Laboratory data

TbPd2P2 (ThCr2Si2-type tetragonal, I4/mmm, Z = 2, 300 K, powder XRD) | lab-measured | volume of the conventional unit cell 162 Å³
Ba3Si4Nb6O26 (P-62m, 39 atoms per cell, single crystal, single-crystal X-ray diffraction) | lab-measured | volume of the conventional unit cell 554 Å³
CrSb (NiAs type, P63/mmc, Z = 2, composition may deviate from nominal) | lab-measured | volume of the conventional unit cell 80 Å³
ScP2H7CNO8 (P2/c, Z = 4, 173 K, diffraction) | lab-measured | volume of the conventional unit cell 738 Å³
Rb8AlAu3O4 (P212121, Z = 4, diffraction) | lab-measured | volume of the conventional unit cell 1790 Å³
BaP3H10C3NO9 (P-1, 54 atoms per cell, 293 K, diffraction) | lab-measured | volume of the conventional unit cell 546 Å³
Pr2O3 (D5_2 type, P-3m1, Z = 1) | lab-measured | volume of the conventional unit cell 78 Å³
AlPO4 (berlinite, P3121, Z = 3) | lab-measured | volume of the conventional unit cell 232 Å³
Ca (hcp, P63/mmc, 2 atoms per cell, above 450 C) | lab-measured | volume of the conventional unit cell 89 Å³
C2H10BGa (P212121, 56 atoms per cell, single crystal, 220 K, single-crystal X-ray diffraction) | lab-measured | volume of the conventional unit cell 563 Å³
HgTl2Ba4Cu2O10 (I4/mmm, Z = 2) | lab-measured | volume of the conventional unit cell 628 Å³
Y (A3, P63/mmc, 2 atoms per cell) | lab-measured | volume of the conventional unit cell 66 Å³
TaB2 (AlB2 type, P6/mmm, Z = 1) | lab-measured | volume of the conventional unit cell 27 Å³
Ag3AsSe3 (Pnma, Z = 12, diffraction) | lab-measured | volume of the conventional unit cell 1910 Å³
LiNbO2 (P63/mmc, 8 atoms per cell, experimental value quoted from earlier work) | lab-measured | volume of the conventional unit cell 76 Å³
C12H12Cl4N2Pd (P-1, 31 atoms per cell, 193 K, diffraction) | lab-measured | volume of the conventional unit cell 364 Å³
PWO5 (Pna21, Z = 4, diffraction) | lab-measured | volume of the conventional unit cell 383 Å³
SmNiSn (Pnma, Z = 4, X-ray powder diffraction) | lab-measured | volume of the conventional unit cell 253 Å³
FeMo3S4 (P-1, 16 atoms per cell, diffraction) | lab-measured | volume of the conventional unit cell 269 Å³
Y(MnSn)6 (P6/mmm, Z = 1, 295 K, synchrotron powder diffraction) | lab-measured | volume of the conventional unit cell 240 Å³
YGa2 (P6/mmm, 3 atoms per cell, diffraction) | lab-measured | volume of the conventional unit cell 63 Å³
LiNbO3 (ferroelectric, R3c, hexagonal axes, Z = 6, single crystal, 298 K) | lab-measured | volume of the conventional unit cell 318 Å³
Mg2OsS6 (Fm-3m, 36 atoms per cell, diffraction) | lab-measured | volume of the conventional unit cell 348 Å³
CH2O (P-421c, Z = 8, 148 K, diffraction) | lab-measured | volume of the conventional unit cell 342 Å³